Q: What does r2SCAN give for In2 O1 Si1 [I-42d]?
A: The crystal density is 5.338 g/cm3, the average nearest-neighbor distance ⟨d_NN⟩ is 2.337 angstrom, the lattice parameter along the a axis is 5.444 angstrom, the unit cell dimension c is 11.49 angstrom and the mean In-site bond distance (CN = 2) is 2.262 angstrom.

Task: estimate the a hybrid's calculation of manganese's light (HSE06 ΔSCF on r2SCAN+U's structure, scaled to measurement) result for Ge3 Mg2 O8 [P4_332].
Answer: photon energy of Mn(II) emission 2.343 eV

Q: What does r2SCAN+rVV10 give for Rb3 Sm1 Tb2 Te6 [C2/m]?
A: The m_e* (DOS) is 1.3 m_0, the electron effective density of states (Nc) at 300 K is 3.8e+19 per cm³, the gap to the next-higher conduction band is 0.21 eV, the hole mass is 0.53 m_0, the hole DOS effective mass is 1.0 m_0 and the effective density of states for holes at T = 300 K is 2.7e+19 per cm³.

Task: estimate the r2SCAN with HSE06 band edges result for the CdS(10-10)/NbSi2 interface (remark: this method failed a lab check: a barrier's change between two contacts on one III–V crystal; this method failed a lab check: a barrier's change between two nitrides or other such compounds on Si or Ge).
Answer: φ_Bn 0.0714 eV and φ_Bp 2.09 eV